Compound, Symmetry, Case, Functional, Remark, Result, experiment
CuMn3, "Pmmn, orthorhombic", uniaxially strained by -1.5% along [001], PBEsol+DMFT, -, electronic heat capacity coefficient 24.292 mJ/(mol K²), -
A15 Nb3Sb, -, at p = 8 GPa, DFT (PBEsol), -, wavenumber of the lowest-lying optical phonon at the Brillouin zone centre (negative if imaginary) 122.5 cm⁻¹; average linear CTE at room temperature 5.687 ppm/°C; overall Grueneisen parameter (T = 300 K) 1.664; Cp (300 K) 95.40 J/(mol K); entropy at 298.15 K 120.08 J/(mol K), "Nb0.75Sb0.25 (alloy, Pm-3n) at ambient pressure: heat capacity = 24.45 J/(mol K) (300 K, heat-pulse calorimetry)"
HfAlF7, "P21/c, monoclinic", -, "r²SCAN, harmonic, at constant volume", -, "constant-volume heat capacity at 298 K (r2SCAN, harmonic approximation) 176.4 J/(mol K)", -
half-Heusler IrHfSb, -, -, DFT (r2SCAN), -, wavenumber of the lowest-lying optical phonon at the Brillouin zone centre (negative if imaginary) 163.2 cm⁻¹; average linear CTE at room temperature 6.244 ppm/°C; overall Grueneisen parameter (T = 300 K) 1.687; Cp (300 K) 72.33 J/(mol K); entropy at 298.15 K 106.77 J/(mol K), -
Bi3Er5, "Pnma, orthorhombic", -, r²SCAN+rVV10, 4f levels left out, energy above the ground-state hull 0.0 meV per atom; DOS at EF 0.66 per eV per atom; γ_band 12.40 mJ/(mol K²); D_calc 10.86 g cm⁻³; DFT+SOC formation energy -0.800 eV/atom, -
Sn5Nb6Er, "R-3m, rhombohedral", -, DFT (r2SCAN), -, energy above the ground-state hull 0.0 meV per atom; DOS at EF 0.39 per eV per atom; γ_band 11.0 mJ/(mol K²); D_calc 8.75 g cm⁻³, -
Ga7AlSb8, F-43m, -, r²SCAN+rVV10, -, Cv(50 K) 141 J/(mol K); Cv(100 K) 266 J/(mol K); Cv(200 K) 354 J/(mol K); Cv(298 K) 378 J/(mol K); Cv(600 K) 394 J/(mol K); Cv(1000 K) 397 J/(mol K), -
Suzuki phase MgLi6Br8, -, -, DFT (r2SCAN), -, Cv(50 K) 138 J/(mol K); Cv(100 K) 260 J/(mol K); Cv(200 K) 336 J/(mol K); Cv(298 K) 356 J/(mol K); Cv(600 K) 369 J/(mol K); Cv(1000 K) 372 J/(mol K), -
ordered Ta0.5Nb0.5, "P21/m, monoclinic", -, DFT (r2SCAN), -, energy above the ground-state hull 3 meV per atom; cohesive energy Ec 7.20 eV/atom; DOS at EF 1.30 per eV per atom; γ_band 3.06 mJ/(mol K²); D_calc 12.6 g cm⁻³; DFT+SOC formation energy -0.006 eV/atom, "Ta0.5Nb0.5 (alloy, Im-3m): Sommerfeld coefficient = 6.53 mJ/(mol K²)"
FeCoSr2O6, "I4/mmm, tetragonal", -, r²SCAN+U, -, energy above the ground-state hull 32 meV per atom; DOS at EF 0.12 per eV per atom; γ_band 2.7 mJ/(mol K²); D_calc 5.62 g cm⁻³, -
Ba3FeRu2O9, P63/mmc, -, r²SCAN+U, -, Cv(50 K) 60 J/(mol K); Cv(100 K) 146 J/(mol K); Cv(200 K) 256 J/(mol K); Cv(298 K) 308 J/(mol K); Cv(600 K) 354 J/(mol K); Cv(1000 K) 368 J/(mol K), -
IrRuMg4Si2, "P-6m2, hexagonal", -, DFT (r2SCAN), -, energy above the ground-state hull 24 meV per atom; cohesive energy Ec 4.19 eV/atom; DOS at EF 0.43 per eV per atom; γ_band 8.08 mJ/(mol K²); D_calc 5.53 g cm⁻³; DFT+SOC formation energy -0.486 eV/atom, -